Calculated properties

AgCl8H2Ru [P-1] was studied in r²SCAN+rVV10, where its mean atomic volume equals 22.0 Å³ per atom.

CoHfS3 [P21/m] was studied in r²SCAN+rVV10, where its mean atomic volume equals 20.7 Å³ per atom.

Within r2SCAN, TlCrGeSeS3 [P-1] is found to have a mean atomic volume of 26.0 Å³ per atom.

Ca5Pd2 [C2/c] was studied in r2SCAN, where its mean atomic volume equals 30.1 Å³ per atom.

Within r2SCAN, B2MnRe2 [P-3m1] is found to have a mean atomic volume of 11.3 Å³ per atom.

CrPRu [Pnma] (+0.8% biaxial strain in the (001) plane) was studied in r2SCAN, where its mean atomic volume equals 13.5 Å³ per atom.

silicon diarsenide (SiAs2) [C2/m] was studied in r²SCAN+rVV10, where its mean atomic volume equals 23.7 Å³ per atom. Experiment gives SiAs2 (Pa-3) a volume of 18.21 Å³/atom (diffraction).

C10H18BrNO4S [P21] was studied in r²SCAN+rVV10, where its mean atomic volume equals 8.9 Å³ per atom.

AgGeP [R3m] was studied in PET-OMat-S+D3(BJ) (machine-learned potential), where its mean atomic volume equals 21.7 Å³ per atom.

Within r2SCAN, Au5Ta [C2/m] is found to have a mean atomic volume of 17.6 Å³ per atom.

Within r2SCAN, Ag3Ca4Pt [P4/mmm] is found to have a mean atomic volume of 23.9 Å³ per atom.

LuSb2Te2Y3 [Cm] was studied in PBEsol, where its mean atomic volume equals 28.0 Å³ per atom.

Within PBEsol, CsRbLiInH6 [P3m1] (-1.6% biaxial strain in the (0001) plane) is found to have a mean atomic volume of 15.8 Å³ per atom.

Within LDA, Cs2H2Pd [I4/mmm] is found to have a mean atomic volume of 23.7 Å³ per atom.

Al11InO17 [P63/mmc] (+1% biaxial strain in the (10-10) plane) was studied in r²SCAN+rVV10, where its mean atomic volume equals 10.8 Å³ per atom.

RuCuAl [Imma] was studied in PBEsol, where its mean atomic volume equals 12.7 Å³ per atom.

Within rVV10, LiS8 [P-1] is found to have a mean atomic volume of 21.5 Å³ per atom.

Within r²SCAN+U+rVV10, O3Sn2V [P-1] is found to have a mean atomic volume of 16.1 Å³ per atom.

AsAuCsS3 [C2/m] was studied in r²SCAN+rVV10, where its mean atomic volume equals 28.2 Å³ per atom.

Within r2SCAN, O8TbV2Y [I-4m2] is found to have a mean atomic volume of 13.4 Å³ per atom.

Within r²SCAN+rVV10, AuBaC6 [Immm] is found to have a mean atomic volume of 15.4 Å³ per atom.

BaI6LaNa [P3] was studied in PBEsol, where its mean atomic volume equals 36.7 Å³ per atom.

C2Mn6N [P-31m] was studied in r2SCAN, where its mean atomic volume equals 10.2 Å³ per atom.

AsLaPt [Cmcm] was studied in MACE-MPA-0 (machine-learned potential), where its mean atomic volume equals 23.0 Å³ per atom.

Within r2SCAN, InTi2V [P4/mmm] is found to have a mean atomic volume of 17.4 Å³ per atom.

Within r²SCAN+SOC, CHfNZr [R3m] is found to have a mean atomic volume of 12.3 Å³ per atom.

Within r2SCAN, AlAs2Ga3P2 [R3m] (+1% biaxial strain in the (11-20) plane) is found to have a mean atomic volume of 21.8 Å³ per atom.

Within r2SCAN, FPRhSr [P4/nmm] is found to have a mean atomic volume of 17.5 Å³ per atom.

Within LDA, AsBa2Cs2Sb [P4mm] is found to have a mean atomic volume of 44.5 Å³ per atom.

Within r²SCAN+rVV10, Cl2F2O13Y6Zr3 [R-3m] is found to have a mean atomic volume of 13.8 Å³ per atom.

Within r²SCAN+rVV10, ScZrTiNbC4 [Imma] is found to have a mean atomic volume of 11.6 Å³ per atom.

Within r2SCAN, ScTaRu [I4/mmm] is found to have a mean atomic volume of 19.2 Å³ per atom.